Calculated properties

According to DFT-PBEsol, aluminum telluride in Cc (at 1 GPa) (remark: without LO-TO splitting) has a top zone-centre optical mode of 358 1/cm. According to DFT (LDA), K₂SnH₆ in Fm3̄m (remark: without LO-TO splitting) has a top zone-centre optical mode of 1532 1/cm. At the PET-OMat-S (machine-learned potential) level, HfNb2N in P4/nmm (remark: without LO-TO splitting) shows a top zone-centre optical mode of 518 1/cm. When unstrained ZnTe (zinc blende, F-43m) is measured, the highest zone-centre phonon is 177 cm⁻¹ (single crystal, 300 K, off-resonance Raman). At the Stillinger-Weber (force field) level, zinc telluride in P6₄22 (+2.25% uniaxial strain parallel to [0001]) (remark: doubtful: it relaxed to a cell whose proportions differ from the given one's by over 8%; without LO-TO splitting) shows a top zone-centre optical mode of 235 1/cm. According to r2SCAN+rVV10, SnTeSe₄ in P2/m (remark: without LO-TO splitting) has a top zone-centre optical mode of 243 1/cm. According to DFT (r2SCAN), TaNbO₂N₂ in P2₁ (remark: without LO-TO splitting) has a top zone-centre optical mode of 828 1/cm. At the DFT-PBEsol level, CdAu₅Al in P4/mmm (remark: without LO-TO splitting) shows a top zone-centre optical mode of 306 1/cm. At the DFT (r2SCAN) level, PbSn in R3̄m (remark: without LO-TO splitting) shows a top zone-centre optical mode of 163 1/cm. According to PBEsol+U, Ca₄IrO₆ in R3̄c (remark: without LO-TO splitting) has a top zone-centre optical mode of 639 1/cm. At the DFT (r2SCAN) level, Zn₄P₆ON₁₂ in I4̄3m (remark: without LO-TO splitting) shows a top zone-centre optical mode of 1125 1/cm. At the DFT (r2SCAN) level, Ba₂Gd₂O₅ in P4mm (remark: has imaginary modes; without LO-TO splitting) shows a top zone-centre optical mode of 640 1/cm. At the DFT (LDA) level, rock-salt tantalum monoxide (remark: without LO-TO splitting) shows a top zone-centre optical mode of 181 1/cm. According to DFT (r2SCAN), FrCdCl₃ in Pm3̄m (+0.75% [110]/[001] shear strain) (remark: without LO-TO splitting) has a top zone-centre optical mode of 221 1/cm. At the SevenNet-l3i5 (machine-learned potential) level, CaIn₂S₃O in Cm (remark: without LO-TO splitting) shows a top zone-centre optical mode of 417 1/cm. At the DFT (r2SCAN) level, ScInGaN₃ in P3m1 (at 6 GPa) (remark: without LO-TO splitting) shows a top zone-centre optical mode of 659 1/cm. According to DFT-PBEsol, MgCdZn₂S₄ in P4̄2m (-1% biaxial strain parallel to (001)) (remark: without LO-TO splitting) has a top zone-centre optical mode of 362 1/cm. At the DFT (r2SCAN) level, YAuO3 in P21/m (remark: without LO-TO splitting) shows a top zone-centre optical mode of 653 1/cm. At the DFT (r2SCAN) level, LuCuB₅O₁₀ in Ibam (remark: without LO-TO splitting) shows a top zone-centre optical mode of 1466 1/cm. According to DFT (r2SCAN), Heusler Ni₂TaAl (remark: without LO-TO splitting) has a top zone-centre optical mode of 307 1/cm. At the PET-OMat-S (machine-learned potential) level, Fe₅PtPdNi₃ in P4mm (remark: without LO-TO splitting) shows a top zone-centre optical mode of 269 1/cm. According to PET-OMat-S (machine-learned potential), Y₂CoRu₃P₄ in C222 ((001)-plane biaxial strain: +2%, cell clamped out of plane) (remark: without LO-TO splitting) has a top zone-centre optical mode of 376 1/cm. In experiments on TiO2 (rutile, P42/mnm), the highest zone-centre phonon is 826 cm⁻¹ (Raman-active B2g mode). According to PET-OMat-S+D3(BJ) (machine-learned potential), TiO2 in P21/c (remark: without LO-TO splitting) has a top zone-centre optical mode of 1002 1/cm. According to DFT-PBEsol, CaO2 in Immm (-2.25% biaxial strain in the (100) plane) (remark: without LO-TO splitting) has a top zone-centre optical mode of 901 1/cm. According to DFT (r2SCAN), LaMg₂H₇ in P4₁2₁2 (remark: without LO-TO splitting) has a top zone-centre optical mode of 1320 1/cm.